crystal; space group; system; lab value; theory; remark; result
YZr₃Ir₂; Pmc2₁; -; -; DFT (r2SCAN); -; computed band gap with SOC 0.00 eV
InCuSe₂; R3̄m; -; InCuSe2 (I-42d): volume = 24.29 Å³/atom (diffraction); optPBE-vdW; -; cell volume per atom 27.8 Å³ per atom
purple plague (AuAl₂); Fm3̄m; at 300 kelvin; -; DFT (r2SCAN); -; "heat-carrier mean free path (median) 75 nm; median group speed of heat-conducting phonon modes 2.1 km s⁻¹; median phonon lifetime (heat-carrying modes) 42 ps"
LiLuNiSn; F4̄3m; +1% equibiaxial strain in (001); -; SevenNet-l3i5 (machine-learned potential); -; cell volume per atom 16.9 Å³ per atom
Sm₃AuO₆; P1̄; -; -; DFT (r2SCAN); -; valence-band separation Ev1 − Ev2 0.17 eV
Ni₅Rh₂Cu; I4/mmm; -; -; DFT (r2SCAN); -; computed bandgap 0.00 eV
YSF (101̄0)/BaSnO₃ (100) heterointerface; -; -; -; r²SCAN+rVV10 with HSE06 band edges; -; "valence-band edge of YSF above that of BaSnO₃ -0.159 eV; conduction-band edge of YSF above that of BaSnO₃ 0.790 eV"
C4H5ON2I; P-1; holes; -; HSE06 with spin–orbit coupling; -; "maximum power factor per unit relaxation time (PF/τ) at 300 K 8.0 ×10¹⁰ W/(m K² s); maximum power factor per unit relaxation time (PF/τ) at 600 K 15 ×10¹⁰ W/(m K² s); maximum power factor per unit relaxation time (PF/τ) at 900 K 17 ×10¹⁰ W/(m K² s)"
Ga₃AlN₂As₂; P3m1; -; -; DFT (PBEsol); -; formation energy from the elements -0.23 eV atom⁻¹
non-crystalline Ge–As–Se–S (21 at.% Ge, 21 at.% As, 30 at.% Se and 28 at.% S); -; -; -; r²SCAN with HSE06's shift; a learned potential made the glass; optical constant n at 1550 nm 2.499
Ruddlesden–Popper Cs₃Cd₂Cl₇; -; -; -; r²SCAN+rVV10; -; hole effective mass in the ab plane 1.3 mₑ
La2Rh5B4; Fmmm; -; -; DFT (r2SCAN); -; "N_5d(EF) of La in states/(eV·La atom) 0.58; N_4f(EF) of La in states/(eV·La atom) 0.091; N_4d(EF) of Rh in states/(eV·Rh atom) 0.30; N_2p(EF) of B in states/(eV·B atom) 0.16"
TlCaIO₆; P3̄1c; -; -; hybrid DFT (HSE06); -; "computed Eg^dir 3.34 eV; computed band gap with SOC 3.30 eV; computed Eg^dir (with SOC) 3.32 eV"
LaY₅N₆; C2/m; -; -; DFT (r2SCAN); -; "high-frequency dielectric constant 10.1; ionic dielectric constant 262; RI 3.17; optical anisotropy Δn 0.030; normal-incidence reflectivity from ε∞ 0.271; optical polarizability 33.0 Å³ per formula unit"
C₂H₁₀CrN₂O₄; P2₁2₁2₁; -; -; r²SCAN+U+rVV10; -; electron effective mass m* 46.00 mₑ
C₁₂H₁₆O₂; P2₁/c; -; -; r²SCAN+rVV10; -; "average Bader charge of C 0.16 e; average Bader charge of H 0.03 e; average Bader charge of O -1.22 e"
Ca₂La₂In₂N; I4₁/amd; -; -; DFT (r2SCAN); -; "absorption cross section per unit volume of a small sphere in water from 400 to 700 nm 18 μm²/μm³; absorption cross section per unit volume of a small sphere in water from 700 to 1350 nm 4.8 μm²/μm³"
KPb2UCl8; P2/m; -; -; r²SCAN+U shifted to the HSE06 gap; -; "principal refractive index at 589 nm (axis inclined 44° to c) 1.88; 589 nm refractive index along an indicatrix axis inclined at 44° to a 1.93; refractive index nb at 589 nm 1.94"
MoTlOCl₄; C2; +3% strain applied along the [001] axis; -; hybrid DFT (HSE06); -; largest atomic spin magnetic moment 0.863 Bohr magnetons
Ba₂EuB₆O₁₂; R3̄; -; -; DFT (r2SCAN); -; "n-type DOS effective mass 0.36 mₑ; effective density of states in the conduction band at 300 K 5.5e+18 cm⁻³; CB1–CB2 separation within the CBM spin channel 1.41 eV; energy separation to the opposite-spin conduction band minimum 0.09 eV; density of states effective mass of holes 32 mₑ; hole effective density of states (Nv) at 300 K 4.5e+21 cm⁻³"
Ti₃AuAl₂; Cmmm; (010) surface, film thickness 17.6 Å; -; hybrid DFT (HSE06); -; computed bandgap 0.00 eV
BaMgO₂; P4/nmm; K-for-Ba substitution; -; r²SCAN with HSE06 band edges; further charges may be stable; "charge-state transition level (0/1−) referenced to the VBM 0.90 eV; charge-state transition level (0/1−) under the CBM 3.28 eV"
Ca₃SiO; Imma; -; Ca3SiO (Pnma): volume = 20.98 Å³/atom (diffraction); DFT (r2SCAN); -; cell volume per atom 20.8 Å³ per atom
Cs₂I₄O₁₁; P2₁/c; Ho-for-Cs substitution, Wyckoff position 4e at (0.37, 0.25, 0.43), chemical potentials fixed by the host's decomposition products; -; r²SCAN with HSE06 band edges; further charges may be stable; defect formation enthalpy with the Fermi energy at midgap 4.23 eV
Cd4SeS3; Amm2; -; -; DFT (PBEsol); -; cell volume per atom 26.8 Å³ per atom
NbWIr₆; P6̄m2; -; -; DFT (r2SCAN); -; "average Bader charge of Nb 1.65 e; average Bader charge of W 1.34 e; average Bader charge of Ir -0.50 e"
Mn₃GeC; Pm3̄m; -; -; DFT (r2SCAN); -; "D_calc 7.76 g/cm3; crystal binding energy relative to isolated atoms 4.09 eV atom⁻¹"
Y4GaTe2Se; P2/m; -; -; r²SCAN+rVV10; -; formation energy from the elements -1.54 eV atom⁻¹
C₁₇H₁₇ClN₂O₂; Pc; -; -; r²SCAN+rVV10 shifted to the HSE06 gap; -; "refractive index nb at 589 nm 1.59; refractive index along c* at a wavelength of 589 nm 1.87; real part of the refractive index for E ∥ a at 589 nm 2.52"
NaNi(SO4)F; C2/c; -; -; r²SCAN+U; -; "Néel transition temperature 18 K; magnetic transition temperature from mean-field theory (MFT) 40 K; θCW -35 K; width of the magnon spectrum 11 meV; spin-wave velocity vsw (maximum) 5.1 km s⁻¹; smallest spin wave velocity 1.5 km s⁻¹"
Fr₂WOCl₅; I4mm; external pressure of 8 GPa; -; DFT (PBEsol); without LO-TO splitting; top zone-centre optical mode 934 1/cm
Bi₃SbSe₃; P2₁/m; (101̄) surface, Bi-terminated, with Sb beneath; -; r²SCAN+rVV10; -; Δz of surface Bi (positive away from the slab center) -0.13 Å